First-principles data

* triclinic antimony thiophosphate (SbPS₄) (#2), S-on-Sb antisite defect (S_Sb), site 2i at 0.14 0.98 0.34: r2SCAN+rVV10 with HSE06 band edges (+1/0) donor level above the valence band 0.81 eV, (+1/0) donor level below the conduction band 1.94 eV, (0/−1) acceptor level above the valence band 0.83 eV, (0/−1) acceptor level below the conduction band 1.92 eV
* trigonal BaAl₂Si₂ (#164): PBEsol product of resistivity and electron mean free path in the ab plane 47.65 10⁻¹⁶ Ω m², ρ × λ parallel to the c axis 98.07 10⁻¹⁶ Ω m², polycrystalline Poisson's ratio ν (Hill average) 0.261, speed of sound (longitudinal, polycrystalline) 5.487 km s⁻¹, S-wave velocity of the polycrystalline material 3.119 km s⁻¹, ΘD (elastic) 359.8 K
* Ti3SiB (Cmcm), at 6 GPa: r2SCAN V/N 13.6 Å³ per atom
* D019 WCo₃ (#194): r2SCAN linear strain along a (%) per 1% increase in volume 0.32, percentage lattice strain Δc/c at 1% volume dilatation 0.35
* HfV2SiC4 (P3m1), at 16 GPa: optB88-vdW N(E) within ~0.2 eV of EF 0.638 states/eV per atom
* orthorhombic Ba2SiO4 (Pnma), self-trapped electron: r2SCAN stabilisation energy of the self-trapped state 0.21 eV, level position below the CBM 1.18 eV, strain energy of the distorted lattice 0.97 eV, hopping activation energy Ea 0.06 eV
* tetragonal VNbO₅ (#129): PBEsol+U+D3(BJ)-ATM hole effective mass (harmonic mean over directions) 2.249 mₑ, arithmetic mean of the Voigt and Reuss shear moduli 33.90 GPa, E_Hill 86.28 GPa, elastic modulus C11 195.6 GPa, elastic modulus C12 95.27 GPa
* rhombohedral Ca₄Y₃ScSe₈ (#166): r2SCAN imaginary part of the dielectric constant due to interband transitions at 0.5 eV 1.4, imaginary part of the dielectric constant due to interband transitions at 0.75 eV 1.1, imaginary part of the dielectric constant due to interband transitions at 1 eV 4.3, imaginary part of the dielectric constant due to interband transitions at 1.25 eV 5.3, imaginary part of the dielectric constant due to interband transitions at 1.5 eV 2.7, imaginary part of the dielectric constant due to interband transitions at 2 eV 1.4
* Yb2PdGe6 (Cmce): r2SCAN number of electrons in occupied 5d states per Yb atom 1.9, barycentre of the filled part of the Yb 5d band referenced to the Fermi energy -3.90 eV, number of electrons in occupied 4f states per Yb atom 13.7, barycentre of the filled part of the Yb 4f band referenced to the Fermi energy -0.28 eV, number of electrons in occupied 4d states per Pd atom 9.2, barycentre of the filled part of the Pd 4d band referenced to the Fermi energy -3.89 eV
* 4H-silicon carbide (#186), Cr-on-C substitution (Cr_C), site 2a at 0 0 0.19: r2SCAN with HSE06 band edges (remark: further charges may be stable) zero-phonon line (ZPL) for hole capture at q = 0 2.14 eV, relaxation energy E_rel (hole capture, initial charge 0) 0.51 eV, average phonon energy for hole capture in charge state 0 63 meV, S (Huang–Rhys, lower bound) for h⁺ capture at q = 0 8.2, classical barrier for nonradiative hole capture in charge state 0 1.29 eV, luminescence band maximum for radiative capture of a hole by the defect with charge 0 1.63 eV
* cubic Zr₃TaC (#221), on the lattice of Ti3TaC: r2SCAN lowest Γ-point phonon frequency excluding acoustic modes (imaginary reported as negative) 178.2 cm⁻¹
* Au3Zn (I4/mmm): vdW-DF3-opt2 V/N 16.7 Å³ per atom [observed: Au3Zn (Cmce): volume = 16.26 Å³/atom (diffraction)]
* delta-gallium(II) selenide (#186), Sb-on-Se substitution (Sb_Se), site 2b at 1/3 2/3 0.61, in the growth that favours it most: r2SCAN+rVV10 with HSE06 band edges charge-state 0 formation energy (EF at the VB maximum) 1.51 eV, charge-state -1 formation energy (EF at the VB maximum) 1.64 eV
* tetragonal Sr₄SnS₅ (#87): PBEsol hole effective mass (harmonic mean over directions) 0.357 mₑ
* defect chalcopyrite cadmium thiogallate: r2SCAN (remark: signs depend on the cell's orientation) electronic EO coefficient r41^el -2.27 pm/V, electronic EO coefficient r63^el -2.26 pm/V, electronic EO coefficient r13^el 0.35 pm/V, electronic EO coefficient r51^el 0.35 pm/V
* triclinic HgSc(CO₃)₂ (#2): r2SCAN stiffness matrix element C44 17.3 GPa, stiffness matrix element C55 41.2 GPa, stiffness matrix element C66 34.1 GPa, stiffness matrix element C14 0.7 GPa, stiffness matrix element C15 13.7 GPa, stiffness matrix element C16 18.5 GPa
* triclinic BaAlGaSiSe₆ (#1): SOGGA11 (remark: doubtful) hole effective mass (harmonic mean over directions) 1.032 mₑ
* Mg2Au4InSn (R-3m): r2SCAN unscreened free-carrier plasma energy ħω_p 6.48 eV, lowest unscreened intraband plasma energy over electric-field directions 6.32 eV, ħω of the lowest plasmon 11.34 eV, localized surface plasmon resonance quality factor −ε1/ε2 at 633 nm 1.3, solar absorptance αs (opaque) 19 %, light transmittance τv of a 10 nm layer 16 %
* triclinic Tm₂Cu(SO₄)₂(TeO₃)₂ (#2): r2SCAN+U size of the spin moment μS per copper atom with spin-orbit interaction, neglecting 4f moments 0.75 Bohr magnetons
* rhombohedral Ca₂RhB (#160): r2SCAN+rVV10 principal component of the electric field gradient at the rhodium site -0.23 ×10²¹ V/m², EFG asymmetry (Rh) 0.00, principal component of the electric field gradient at the boron site 1.19 ×10²¹ V/m², EFG asymmetry (B) 0.00, B quadrupolar coupling magnitude 1.17 MHz, maximum boron nuclear quadrupole resonance (NQR) frequency 0.586 MHz
* orthorhombic Sc₅Ni₂Sn (#69), Pd-on-Ni substitution (Pd_Ni), 1 in 8: MS1 N(E) within ~0.4 eV of EF 1.073 states/eV per atom
* As₂Te₃(201) grown on Lu₂Si₂O₇(110): r2SCAN+rVV10 with HSE06 band edges valence band offset ΔEv (positive if lower in the substrate) 3.07 eV, conduction band offset ΔEc (positive if lower in the substrate) -2.99 eV
* cubic Pb₂La₂O₇ (#227): r2SCAN+rVV10 formation energy per atom -2.38 eV atom⁻¹
* Ag2ZnGa3 (C2/m): r2SCAN number of electrons in occupied 4p states per Ga atom 2.3, barycentre of the filled part of the Ga 4p band referenced to the Fermi energy -3.95 eV
* dhcp gadolinium metal (#194): r2SCAN V/N 34.4 Å³ per atom [observed: Gd (Im-3m): volume = 33.22 Å³/atom (diffraction)]
* BaPd4B (P6/mmm): r2SCAN stiffness matrix element C11 181 GPa, stiffness matrix element C12 86.2 GPa, stiffness matrix element C13 75.4 GPa, stiffness matrix element C33 207 GPa, stiffness matrix element C44 37.8 GPa
* orthorhombic Ni₃O₄(201) surface (#65): HSE06, as a correction to r2SCAN+U+rVV10 surface ionization energy (HSE06) 7.22 eV, electron affinity χ of the lowest-energy surface calculated with HSE06 5.01 eV
* rhombohedral Sc₄RhZnGa₂ (#166), neutral Ga-on-Rh antisite defect (Ga_Rh), 32-atom cell: PBEsol N(E) within ~0.4 eV of EF 0.553 states/eV per atom
* orthorhombic Y₂GaAs(101) surface (#63): r2SCAN work function 3.57 eV
* orthorhombic K₂SiAs₂ (#72): r2SCAN ρ_calc 2.87 g/cc, formation energy with respect to competing phases -89 meV atom⁻¹, energy of cohesion 3.01 eV atom⁻¹
* tetragonal Hf₅RuZn₄ (#123): PET-OMat-S (machine-learned potential) compression modulus 124 GPa
* monoclinic LuMoO₄ (#15): r2SCAN+U band gap pressure coefficient -6.7 meV/GPa, calculated volume deformation potential of the band gap aV 1.15 eV, calculated logarithmic volume derivative of the minimum direct bandgap 1.26 eV, d ln μ/d ln V of the magnetic moment μ 0.18, bulk modulus −V(∂P/∂V) 173 GPa